Calculated properties

formula, symmetry, system, functional, remark, result, experiment
barium zinc oxide, I-42d, -, DFT (r2SCAN), -, mean atomic volume 15.7 Å^3/atom, BaZnO2 (P3121): volume = 16.84 Å³/atom (diffraction)
purple plague (AuAl2), Fm-3m, -, DFT (LDA), -, ρ 7.89 g/cm³; D(E_F) 0.30 per eV per atom, density = 7.5 g/cm³ (C1)
Li4Ba3Sb4, Immm, -, r2SCAN+rVV10, -, ρ 4.90 g/cm³; decomposition energy ΔE_d (compound minus competing phases) -13 meV atom⁻¹; cohesive energy 3.29 eV per atom; D(E_F) 0.06 per eV per atom, -
InAl2AsSb2, I-4m2, -, DFT-PBEsol, -, "lowest zone-centre optic mode frequency (negative when imaginary) 44.81 cm^-1; lattice thermal conductivity at room temperature, averaged over x, y and z 10.42 W/(m·K); lattice thermal conductivity κ_⊥ (normal to c) at room temperature 12.66 W/(m·K); average κ_L at room temperature (isotopically pure) 10.49 W/(m·K)", -
Cs2YAcO4, P3m1, -, DFT-PBEsol, -, mean atomic volume 20.1 Å^3/atom, -
TaS2, R-3m, "sheet, 2 layers", rev-vdW-DF2, -, energy of cleavage 0.54 J/m2, -
Gd2Bi, P63/mmc, -, DFT-PBE, -, net magnetic moment μ 5.13 μB/atom, -
YNiRh3Pd, P-6m2, element: Y, "a learned potential, harmonic, on a structure that the potential relaxed and DFT didn't", -, "minimum optical mode frequency at Γ from a machine-learning force field (MLFF, imaginary modes negative) 22 cm^-1; MLIP highest zone-center phonon frequency without the non-analytical correction 307 cm^-1; lowest vibrational wavenumber among modes that double the unit cell (machine-learned force field, negative when imaginary) -17 cm^-1; most negative phonon frequency (MLIP, 0 if no imaginary modes) -17 cm^-1; highest phonon wavenumber calculated with a machine-learning force field 333 cm^-1", -
CsRbO, C2/m, -, vdW-DF-cx, -, exfoliation energy 9.3 meV/Å², -
Au6SeS3, P1, gap: HSE06, the Bethe-Salpeter equation (on r2SCAN's bands), -, Bethe-Salpeter binding energy E_b of the first singlet exciton 0.562 eV; energy of the first bright exciton relative to the lowest singlet exciton 541 meV; singlet–triplet energy gap ΔE_ST 333.0 meV, -
caesium pyrosulfate, Cm, -, DFT (r2SCAN), -, net magnetic moment μ 0.00 μB/atom, -
K2Au3, Immm, -, r2SCAN+rVV10, -, largest principal plasma frequency 5.13 eV; largest minus smallest principal plasma frequency 2.63 eV, -
KLuMgS3, Cmcm, -, HSE06+D3, -, mean atomic volume 23.5 Å^3/atom, -
Ge3Si, P-4m2, -, MS2, -, mean atomic volume 22.1 Å^3/atom, -
Sc2RuIn, Fm-3m, -, DFT (r2SCAN), -, v_F 5.27 10⁵ m/s, -
barium metal, Im-3m, external pressure of 4.5 GPa, DFT-PBE, doubtful, DOS within ~0.2 eV of E_F 1.117 states/eV per atom, -
MnIrGe, Pnma, -, DFT (r2SCAN), -, net magnetic moment μ 1.34 μB/atom, -
RbInSi2Te6, P1, -, hybrid DFT (HSE06), -, theoretical energy gap 2.15 eV, -
FeSbOF6, Imma, -, r2SCAN+U, -, mean atomic volume 16.1 Å^3/atom, -
WC-type tantalum monocarbide, -, "molybdenum at the tantalum position, sublattice concentration 1/18", DFT (LDA), -, DOS within ~0.4 eV of E_F 0.692 states/eV per atom, -
UV2O8, C2/m, -, DFT (r2SCAN), -, optical permittivity ε_opt 6.42, -
TaSbO4, C2/c, -, r2SCAN+rVV10, -, theoretical E_g^dir 3.05 eV, "TaSbO4 (Pna21): band gap = 3.7 eV (powder, diffuse reflectance)"
Mg2FeTaO6, R3, -, r2SCAN+U, -, maximum local magnetic moment 3.95 μ_B; saturation magnetisation μ_0M_s 0.00 T; ferromagnetic stabilization energy relative to the lowest competing magnetic order -6.1 meV per magnetic atom, -
AlGeSbTe, P3m1, "temperature: 300, bands: hse06, carriers: holes, doping: 19", "strained cells' levels (r2SCAN, without spin-orbit coupling)", -, hole deformation potential 3.3 eV, -
lead ferrotantalate, R3, -, DFT (r2SCAN), -, theoretical energy gap 2.05 eV, -
BaAgPb, P63/mmc, -, DFT (r2SCAN), -, formation energy from the elements -0.47 eV per atom, -
Sn7MoF32, P4/mmm, -, optB86b-vdW, -, formation energy from the elements -2.46 eV per atom, -
barium hydride nitride, R-3m, -, DFT-PBEsol, -, incompressibility 37 GPa, -
KRh2P2, I4/mmm, -, isotropic Eliashberg theory in PBEsol, -, superconducting transition temperature from isotropic Eliashberg theory 0.0 K, -
WNiP, P4/nmm, -, DFT (r2SCAN), -, formation energy from the elements -0.27 eV per atom, -
AlB2-type magnesium diboride, -, -0.8% equibiaxial strain in (11-20), DFT (r2SCAN), -, lowest zone-centre optic mode frequency (negative when imaginary) 350.1 cm^-1; electron-phonon coupling constant λ 0.662; mean free path l_e of conduction electrons at room temperature 19.50 nm, "unstrained MgB2 (P6/mmm): electron–phonon coupling constant = 0.89 (polycrystal, 87.7% dense, by McMillan's formula, McMillan formula with Tc = 39 K)"
YCrTeO6, P-31c, -, PBEsol+DMFT at 600 K, -, magnetic-ion share of the DMFT DOS at the gap edge where that share is smaller (0 if gapless or if a wide band sets the gap) 66 %; average long-lived magnetic moment of the Cr atoms from DMFT 2.9 μ_B, -